Simulation summary

Formula; Symmetry; System; Functional; Calculated E_gap [eV]; measured
OsRb4O4; C2/m; -; HSEsol; 1.86; -
AlGa3Sc3; C2/m; -; r2SCAN; 0.00; -
ordered Hg0.2Cd0.8Po; R3m; -; r²SCAN+rVV10; 0.00; -
GaAlSTeSe; P1; -; AM05; 2.08; -
Ni13La3B2; P6/mmm; -; r2SCAN; 0.00; -
Y4Ba3O9; R32; -; HSE06; 4.82; Y4Ba3O9 (R3): band gap = 5.59 eV (powder, diffuse reflectance)
Ti2ZrZn3; P4/mmm; on the lattice of Ti2NbZn3; HSE06; 0.00; -
BeCu2GeS4; I-42m; -; HSE06; 1.53; -
CS2; R-3c; at 1 GPa; DD-r²SCANH; 5.05; -
Hf3Te; I-4; -; HSE06; 0.00; -
PdZrHfMg; P4mm; -; r2SCAN; 0.00; -
SrCa2Se3; P-3m1; on the lattice of SrCa2S3; HSE06; 2.68; -